Na2TeBr6 (space group R-3)
functional: r2SCAN+rVV10 shifted to the HSE06 gap
long-wavelength index of refraction: 2.22
electronic part of the relative permittivity (ε_el): 4.91
n(589 nm): 2.41
optical birefringence (λ → ∞): 0.006
Δn(589 nm): 0.014
Abbe value: 7.0

monoclinic lanthanum orthotantalate (LaTaO4) (space group P2/c)
functional: r²SCAN
static dielectric constant: 17
experiment: LaTaO4 (monoclinic P21/c): static permittivity 21.2 (ceramic, 300 K, infrared reflectivity fit)

Ca(111)/Ti2N(101)
functional: r2SCAN+rVV10
work of separation (WoS): 1.78 J/m²
work of adhesion (capped at twice the metal surface energy): 1.12 J/m²
Young contact angle θ_Y: 0 degrees
interfacial distance: 2.26 angstrom

rutile tungsten(IV) oxide, under 3 GPa
functional: r²SCAN
mean atomic volume: 11 Å³/atom
experiment: WO2 (P21/c) at ambient pressure: volume 11.09 Å³/atom (diffraction)

monoclinic BaAg2GeS3Se (space group P2_1), (100) in-plane biaxial strain of -2%
functional: r²SCAN
mean atomic volume: 24 Å³/atom

TaCrP (space group Pnma)
functional: PBEsol
Drude plasma energy ħω_p in the majority-spin channel: 1.9 eV
majority-spin density of states at the Fermi level: 0.48 per eV per atom
λ (majority spin): 0.58
spin-resolved λ_tr for the majority channel: 0.61
minority-spin plasma energy: 2.7 eV
minority-spin DOS at E_F: 0.32 per eV per atom

rhombohedral NaBiTe2 (space group R-3m)
functional: r2SCAN+rVV10
κ_ph,a (300 K, r2SCAN BTE): 1.62 W m-1 K-1
lattice contribution to the thermal conductivity along b at 300 K (Boltzmann transport, r2SCAN meta-GGA): 1.62 W m-1 K-1
c-axis κ_lat at 300 K from first-principles Boltzmann transport (r²SCAN): 0.95 W m-1 K-1
MFP below which phonons contribute 50% of κ_lat at 300 K (r²SCAN, BTE): 9.0 nm
average lattice thermal conductivity κ_L at 300 K without isotope scattering (Boltzmann transport equation, r2SCAN): 1.40 W m-1 K-1
relative weight of four-phonon processes in the scattering of heat-conducting phonons at 300 K (r2SCAN Boltzmann transport): 14.0 %
experiment: NaBiTe2 (alloy, Fm-3m): thermal conductivity 0.64 W/(m K) (300 K)

hexagonal Sc2Fe3Al (space group P6_3/mmc)
functional: r²SCAN
net magnetic moment μ: 0.0 μB/atom

monoclinic Sb2C4O5F12 (space group C2/c)
functional: r2SCAN+D4
ρ_calc: 3.10 g/cc
decomposition energy ΔE_d (compound minus competing phases): 176 meV/atom

orthorhombic ScTa3Ru4 (space group Pmmm)
functional: r²SCAN
g(E_F): 0.77 per eV per atom

orthorhombic ZnPd2PtO6 (space group Cmmm)
functional: r2SCAN+SOC
remark: The undoped crystal's own electrons and holes change the coefficient by 10 μV/K or more up to 10²⁰ per cm³ at 300 K, up to 10²¹ at 600 K and up to 10²¹ at 900 K, and the second set's often at heavier doping and lower temperature too. Those values hang on the overlap, and on giving electrons and holes the same relaxation time. r2SCAN can close a real gap
σ_c/τ (undoped, 300 K): 8.4 ×10¹⁸ per Ω m s
σ_c/τ (undoped, 600 K): 30 ×10¹⁸ per Ω m s
σ_c/τ (undoped, 900 K): 57 ×10¹⁸ per Ω m s

tetragonal CuInV4S8 (space group I-4m2)
functional: r²SCAN
mean local plus induced spin moment per V atom: 1.94 μB

orthorhombic Mo3Ir5 (space group Amm2)
functional: r²SCAN
C11: 676 GPa
C12: 197 GPa
C13: 216 GPa
C22: 650 GPa
C23: 187 GPa
C33: 607 GPa

hexagonal Y3Mg3RhPt2 (space group P-62m)
functional: r²SCAN
mean atomic volume: 21 Å³/atom

orthorhombic Co4Al3Ge (space group Pmmm)
functional: r²SCAN
remark: metallic, and in good metals electrons carry most of the heat
B/G ratio: 1.63
speed of longitudinal sound waves: 6.94 km/s
S-wave velocity V_S: 4.03 km/s
Debye sound velocity v_D: 4.47 km/s
T_Debye: 590 K
amorphous limit of the lattice thermal conductivity: 1.6 W m-1 K-1

monoclinic C12H16CdN2O8 (space group C2/m)
functional: r2SCAN+rVV10
distance to the convex hull: 139 meV/atom
cohesive energy (E_coh): 4.75 eV per atom
ρ_calc: 1.96 g/cc

hexagonal Mg3IrPd2Sn3 (space group P-62m)
functional: r²SCAN
ρλ along the worst axis: 23.7 ×10⁻¹⁶ Ω m²

orthorhombic BiGe4Te5(001) (space group Immm), outermost layer Ge, subsurface Te, Te, Ge and Ge and, on the other side, outermost layer BiTe, subsurface Ge
functional: r2SCAN+rVV10
mean specific surface energy: 0.40 J/m²
average isotropic surface stress (positive = tensile): 0.9 N/m

RhRu (space group Pm-3m)
functional: TPSS
enthalpy of formation: 0.5 eV per atom

51R-carborundum (space group R3m)
functional: r²SCAN
computed energy band gap: 2.4 eV
experiment: SiC (4H, P63mc): band gap 3.2 eV (indirect)

HgCdTe2 (space group P-4m2), Cd vacancy, in the growth that favours it most
functional: r2SCAN+rVV10 with HSE06 band edges
formation energy with the Fermi level at midgap: 1.00 eV

tetragonal TiCoPtGa (space group I-4m2), under 2 GPa
functional: PBEsol
lowest zone-center optical phonon frequency (negative if imaginary): 133.2 cm^-1

Cs2Te5 (space group Cmcm), holes
functional: HSE06+SOC
Seebeck coefficient α for a doping density of 1e+18/cm³ at 900 K: 256 μV/K
Seebeck coefficient α for a doping density of 1e+19/cm³ at 900 K: 408 μV/K
Seebeck coefficient α for a doping density of 1e+20/cm³ at 900 K: 235 μV/K
Seebeck coefficient α for a doping density of 1e+21/cm³ at 900 K: 105 μV/K

Pd2Sc2O7 (space group Fd-3m), electrons
functional: r2SCAN+SOC
(PF/τ)_max (300 K): 8.7 ×10¹⁰ W/(m K² s)
(PF/τ)_max (600 K): 22 ×10¹⁰ W/(m K² s)
(PF/τ)_max (900 K): 33 ×10¹⁰ W/(m K² s)